Computed values

IrSn2 (I4/mmm)
functional: r2SCAN
crystal density: 10.95 g/cm3
cohesive energy of the solid: 4.69 eV per atom
N(E$_{F}$): 0.435 per eV per atom

TiRuSi (Ima2)
functional: r2SCAN
enthalpy of formation: -0.92 eV per atom

ScZr$_{4}$Cl$_{5}$ (P$\bar{1}$, No. 2)
functional: r2SCAN+D4
atomic volume: 22.9 A^3/atom

Tl$_{2}$CoF$_{5}$ (P4/mmm, No. 123)
functional: r2SCAN+U
crystal density: 6.29 g/cm3
E$_{compound}$ − E$_{competing}$ phases: 65 meV atom⁻¹

Ra$_{2}$SnO$_{4}$ (I4/mmm, No. 139)
functional: r2SCAN
atomic volume: 17.4 A^3/atom

Tl$_{2}$TeCl$_{6}$ (Fm$\bar{3}$m, No. 225)
functional: r2SCAN+rVV10
crystal density: 4.97 g/cm3
E$_{compound}$ − E$_{competing}$ phases: -45 meV atom⁻¹
cohesive energy of the solid: 2.71 eV per atom

BiThN (P4/nmm, No. 129), wavelength: 1064, thickness: 10
functional: r2SCAN
C* (CIE L*C*h): 12
planar-surface α$_{s}$: 40 %
luminous transmittance in daylight (10 nm film): 69 %
width of the spectral range with hyperbolic behavior: 1.66 eV
difference in %R between polarizations (λ = 1064 nm): 70 points

BaMg$_{2}$Al$_{3}$ (P6/mmm, No. 191)
functional: PBEsol
crystal density: 3.17 g/cm3
N(E$_{F}$): 0.46 per eV per atom

Ge: germanium with 1 As added and 2 Ge removed, in charge state +1, structure 8ff87d
functional: PBEsol
energy change from the start: -0.39 eV

MgCoF$_{6}$ (R$\bar{3}$, No. 148)
functional: r2SCAN+U
magnetic moment per atom: 0.00 Bohr magnetons per atom

demicheleite-(Cl) (bismuth sulfochloride)
functional: r2SCAN
electronic part of the relative permittivity (ε$_{el}$): 6.71

CuAu-ordered In$_{0.5}$Ga$_{0.5}$P, $\mathrm{v_{In}}$ (q = 0), 32-atom supercell, referenced to the pure elements
functional: SevenNet-0 (machine-learned potential)
formation enthalpy: 2.66 eV

C15 ZrZn$_{2}$
functional: PBEsol
remark: doubtful: the k-mesh, or the interpolation on it, may be too coarse
total EPC strength λ: 0.731

rocksalt titanium carbide (Fm$\bar{3}$m, No. 225)
functional: r2SCAN
atomic volume: 10.1 A^3/atom
measured: volume = 10.13 Å³/atom (diffraction)

413 MAX phase AlTi$_{4}$N$_{3}$
functional: r2SCAN
width of the spectral range with hyperbolic behavior: 0.00 eV
C* (CIE L*C*h): 10
CIELAB L*: 84
CIELAB a*: -1
CIELAB b*: 10
minimum plasma energy over polarizations: 1.66 eV

RaTe (Fm-3m), no spin
functional: r2SCAN
enthalpy of formation: -2.01 eV per atom